Compound & Space group & Case & Method & Remark & Result & measured \\
\hline
YCmO$_{4}$ & R$\bar{3}$m, No. 166 & - & HSE06 hybrid DFT & - & calculated electronic band gap 0.00 eV & - \\
ZrSe2.667S0.333 & P21/m & random alloy & HSE06 hybrid DFT & - & calculated band-gap energy (incl. SOC) 1.12 eV; calculated smallest valence-to-conduction band separation at the same k-point 1.44 eV; calculated bandgap bowing coefficient b 0.28 eV & - \\
SrMn$_{4}$O$_{8}$ & R$\bar{3}$m, No. 166 & - & r2SCAN+U & - & calculated density 4.06 g/cc & - \\
NdAgPb(0001) surface & P6$_{3}$mc, No. 186 & Ag termination above Pb and, on the other side, Nd termination above Pb & r2SCAN meta-GGA & - & γ$_{avg}$ 1.19 J m-2; average isotropic surface stress (positive = tensile) 0.1 N/m & - \\
B2 TiRu & Pm$\bar{3}$m, No. 221 & - & DFT (PBEsol) & - & ΔE$_{f}$ -0.75 eV/atom & formation enthalpy = -154 kJ/mol (calorimetry) \\
Cs$_{2}$CuAuBr$_{2}$Cl$_{4}$ & I4/mmm, No. 139 & - & r2SCAN with spin–orbit coupling & - & VB spin splitting 0.00 meV; valence-band spin-splitting strength α$_{v}$ 0.00 eV Å; spin splitting Δ$_{CB}$ 0.00 meV; coefficient α of the linear-in-k spin splitting in the conduction band 0.00 eV Å & - \\
I4/mmm SrO2(001) on Fm-3m PbSe(100) & - & - & r2SCAN+rVV10 & - & work of interfacial separation 0.42 J m-2; closest atomic contact across the interface 2.81 Å; interface dipole -0.27 eV & - \\
CrVO4-type indium(III) phosphate & Cmcm, No. 63 & absolute temperature 300 K & r2SCAN meta-GGA & - & frequency below which phonons contribute 50% of κ$_{L}$ 64 cm⁻¹; frequency below which phonons contribute 90% of κ$_{L}$ 165 cm⁻¹ & - \\
SrLaPS & R3m, No. 160 & - & r2SCAN+rVV10 & - & E_above_hull 67 meV per atom; cohesive energy (E$_{coh}$) 5.29 eV/atom; calculated density 4.33 g/cc & - \\
Mg$_{2}$AuAlTe$_{4}$ & I$\bar{4}$2m, No. 121 & with the lattice vectors of Mg$_{2}$AgAlTe$_{4}$ & HSE06 hybrid DFT & - & calculated minimum vertical band gap 1.960 eV & - \\
rock-salt PbTe & Fm-3m & on the r2SCAN+rVV10 structure & QSGW with the vertex & - & calculated electronic band gap 1.21 eV & band gap = 0.3 eV (298 K) \\
I4/mmm Bi2O2Te(101) on Cmcm CaSO4(100) & - & - & r2SCAN+rVV10 & - & work of interfacial separation 0.27 J m-2; closest atomic contact across the interface 2.96 Å; interface dipole -0.13 eV & - \\
SrBi$_{3}$Fe$_{3}$TiO$_{12}$ & R3, No. 146 & - & r2SCAN+U and HSE06 & - & ε$_{inf}$ 5.84; lattice contribution to the permittivity ε$_{latt}$ 38.4; real part of the refractive index 2.42; birefringence Δn 0.128; normal-incidence reflectivity from ε$_{∞}$ 0.172; electronic polarisability 36.6 Å³ per formula unit & - \\
Sr2MgBiP & Cmc21 & - & r2SCAN and r2SCAN+rVV10 & signs depend on the cell's orientation & Pockels coefficient r$_{23}$ 2.55 pm/V; Pockels coefficient r$_{42}$ 1.70 pm/V; Pockels coefficient r$_{51}$ -1.02 pm/V; Pockels coefficient r$_{33}$ -0.51 pm/V; Pockels coefficient r$_{13}$ 0.00 pm/V & - \\
HgNpS$_{2}$ & P$\bar{3}$m1, No. 164 & - & r2SCAN+rVV10 & - & in-plane electron effective mass m*$_{ab}$ 3.1 m_0; effective electron mass in the c direction 8.0 m_0 & - \\
BaGdCuFeO$_{5}$ & P4mm, No. 99 & - & r2SCAN+U shifted to the HSE06 gap & - & long-wavelength limit of the optical refractive index n$_{∞}$ 2.21; ε$_{inf}$ 4.89; real part of the complex refractive index at 589 nm 2.34; static electronic birefringence 0.235; Δn(589 nm) 0.350; Abbe coefficient 9.8 & - \\